DFT results

Fe<sub>6</sub>Pd<sub>6</sub>Pt (R-3) by DFT-PBE -> ΔE<sub>f</sub> -0.04 eV per atom
Al2NP (R3m) by PET-OMAD-S (machine-learned potential) -> ΔE<sub>f</sub> -0.69 eV per atom
NaCu<sub>2</sub>S<sub>2</sub> (R-3m) by r²SCAN+rVV10 -> ΔE<sub>f</sub> -0.59 eV per atom
PdAgSnSb (P3m1) by PW91 -> ΔE<sub>f</sub> -0.23 eV per atom
YBr<sub>3</sub> (Fddd) by r²SCAN+D4 -> ΔE<sub>f</sub> -2.15 eV per atom [expt.: YBr3 (R-3): formation enthalpy = -845.6 kJ/mol (298 K, solution calorimetry in 4 N HX)]
MnSnO<sub>4</sub> (P2/c) by r²SCAN+U -> ΔE<sub>f</sub> -1.86 eV per atom
La<sub>6</sub>In<sub>2</sub>C (Fm-3m) by DFT-r2SCAN -> ΔE<sub>f</sub> -0.45 eV per atom
Ba(N<sub>3</sub>)Br (P4/nmm) by DFT-r2SCAN -> ΔE<sub>f</sub> -0.93 eV per atom